Bi₃SbS₃Te₃ in Pm, -0.8% strain applied along the [010] axis by r2SCAN+D3(BJ) → lattice constant a 7.219 Å, lattice constant b 4.123 Å, lattice constant c 10.37 Å, density 6.806 g/cm³, mean distance to the nearest neighbour 2.895 Å, shortest distance from Sb to its first shell of neighbours 2.686 Å
V₄C₂SbS in P6̄m2 by r2SCAN meta-GGA → plasma frequency 2.84 eV, rms Fermi velocity 2.47 ×10⁵ m/s, resistivity times mean free path 17.0 ×10⁻¹⁶ Ω m², lowest plasma frequency 2.03 eV, highest plasma frequency 3.17 eV, resistivity times mean free path along best axis 13.9 ×10⁻¹⁶ Ω m²
Ta4W3Ir in Pmmm by r2SCAN meta-GGA → states at the Fermi level per eV per atom of its element (Ta 5d) 0.31, states at the Fermi level per eV per atom of its element (W 5d) 0.55, states at the Fermi level per eV per atom of its element (Ir 5d) 0.44
Ba1.3Ca0.7CuO3 in Immm, random alloy by r2SCAN meta-GGA → volume 15.5 Å³/atom
HfZrO4 in P-1, electrons by r2SCAN + SOC → highest power factor over relaxation time (300 K) 7.9 ×10¹⁰ W/(m K² s), highest power factor over relaxation time (600 K) 21 ×10¹⁰ W/(m K² s), highest power factor over relaxation time (900 K) 33 ×10¹⁰ W/(m K² s)
Li₄Tl₃Sn in I4/mmm by r2SCAN meta-GGA → states at Fermi level with spin-orbit coupling 0.20 per eV per atom
tetragonal HfH₂ (112)/tetragonal InGaP₂ (100) [zincblende (110)] by r2SCAN+rVV10 (remark: this method failed a lab check: work of separation) → work of separation 1.82 J/m²
lisiguangite (BiCuPtS₃) by HSE06 hybrid DFT → computed least direct gap 1.46 eV, computed band gap with spin-orbit coupling 1.15 eV, density 7.59 g/cm³, energy above competing phases -26 meV/atom
YNi6Ge4 in R-3m, (02-21) surface by r2SCAN meta-GGA → work function 4.15 eV
CaBi₂OsO₈ in P2/m by r2SCAN meta-GGA → nearest neighbours (Os–O) 1.81 Å, nearest neighbours (Bi–O) 2.15 Å, nearest neighbours (Ca–O) 2.32 Å
Sc11Si10 in I4/mmm by r2SCAN meta-GGA → volume 18.4 Å³/atom
galena (PbS) in Fm-3m by r2SCAN+rVV10 (remark: without LO-TO splitting) → highest zone-center phonon 61 cm-1 [experiment: highest zone-centre phonon 65 cm⁻¹ (at 300 K)]
KNa₂SbF₆ in R3 by r2SCAN meta-GGA → mean Bader basin volume (K) 19.8 Å³, mean Bader basin volume (Na) 8.3 Å³, mean Bader basin volume (Sb) 19.5 Å³, mean Bader basin volume (F) 16.2 Å³
RhIr₂Pt₆ in Fmmm by r2SCAN meta-GGA → states at Fermi level with spin-orbit coupling 1.33 per eV per atom, cohesive energy with spin-orbit coupling 5.39 eV/atom
Mg₂Zr₃Rh₃ in P6₃/mcm by r2SCAN meta-GGA → absorption of a small sphere in water (400 to 700 nm) 15 μm²/μm³, absorption of a small sphere in water (700 to 1350 nm) 4.6 μm²/μm³
Sr₂Au₆ZnSi in R3̄m by r2SCAN meta-GGA → interband ε2 (3 eV) 7.6, interband ε2 (5 eV) 4.3
Ba2PtGe3 in Fmmm by r2SCAN meta-GGA → states at Fermi level with spin-orbit coupling 0.49 per eV per atom
hexagonal Ta₄AlC₃ (0001)/fluorite CaF₂ (110) by r2SCAN+rVV10 (remark: this method failed a lab check: work of separation) → work of separation 0.77 J/m²
FeRhCo₄ in Amm2 by vdW-DF-C09 → magnetic moment 1.49 μB/atom
AgAuGa2Te4 in I-4, electrons by HSE06 + SOC → Seebeck coefficient at 900 K (doping 1e+18 per cm³) -289 μV/K, Seebeck coefficient at 900 K (doping 1e+19 per cm³) -145 μV/K
NiAs-type CrTe in P63/mmc by r2SCAN + SOC → magnetic anisotropy constant 1.68 MJ/m³, magnetic anisotropy energy 0.50 meV per magnetic atom, magnetic anisotropy field 4.3 T, magnetic hardness parameter 1.48, bound on the energy product 192 kJ/m³, spin magnetisation 0.98 T [experiment: magnetic anisotropy constant -0.15 MJ/m³ (hexagonal, 283 K, K1), saturation magnetisation 0.302 T (298 K)]
LiAc₂WO₆ in P2₁/c by r2SCAN+U → sizes of spin moments (with spin-orbit coupling, W) 0.42 μB
monoclinic Cu₂GeS₃ by RPBE → isotropic shear modulus 31.7 GPa, isotropic Young's modulus 81.2 GPa, isotropic Poisson's ratio 0.282, elastic constant C11 116 GPa, elastic constant C12 39.8 GPa, elastic constant C13 32.6 GPa
LaRhCuGa₂ in P4/nmm by r2SCAN meta-GGA (remark: metallic, and in good metals electrons carry most of the heat) → bulk over shear modulus 2.31, longitudinal sound speed 4.50 km/s, transverse sound speed 2.36 km/s, mean sound speed 2.64 km/s, Debye temperature 297 K, minimum lattice thermal conductivity 0.73 W/(m K)
LiCoTe in F4̄3m by r2SCAN meta-GGA → bulk modulus 47 GPa
Sr₂Pt₃Sn in R3̄m by r2SCAN meta-GGA → resistivity times mean free path along worst axis 18.4 ×10⁻¹⁶ Ω m²
BiSc3S2Te4 in R3m by r2SCAN+D3(BJ)-ATM → computed smallest direct gap 1.269 eV
Ba₃CaSn₂ in Ibam by HSE06 hybrid DFT → computed band gap 0.45 eV
Hg₂GeSe₄ in I4̄ by r2SCAN + SOC (remark: The undoped crystal's own electrons and holes change the coefficient by 10 μV/K or more up to 10¹⁹ per cm³ at 900 K, and the second set's often at heavier doping and lower temperature too. Those values hang on the gap, and on giving electrons and holes the same relaxation time. r2SCAN usually makes a gap too narrow. HSE06 gives these bands a gap of 1.14 eV) → undoped conductivity over relaxation time (600 K) 0.0040 ×10¹⁸ per Ω m s, undoped conductivity over relaxation time (900 K) 0.077 ×10¹⁸ per Ω m s
MnAuZn₂ in I4̄m2 by r2SCAN meta-GGA → lattice constant a 4.053 Å, lattice constant c 7.326 Å, density 10.56 g/cm³, mean distance to the nearest neighbour 2.731 Å, shortest distance between two atoms 2.731 Å
CsPtO₂ in Cmcm by r2SCAN+rVV10 shifted to the HSE06 gap → refractive index at 589 nm (along a) 1.72, refractive index at 589 nm (along b) 2.05, refractive index at 589 nm (along c) 1.20
SiH4 in I-43m, at 1 GPa by r2SCAN+D3(BJ) → volume 11.3 Å³/atom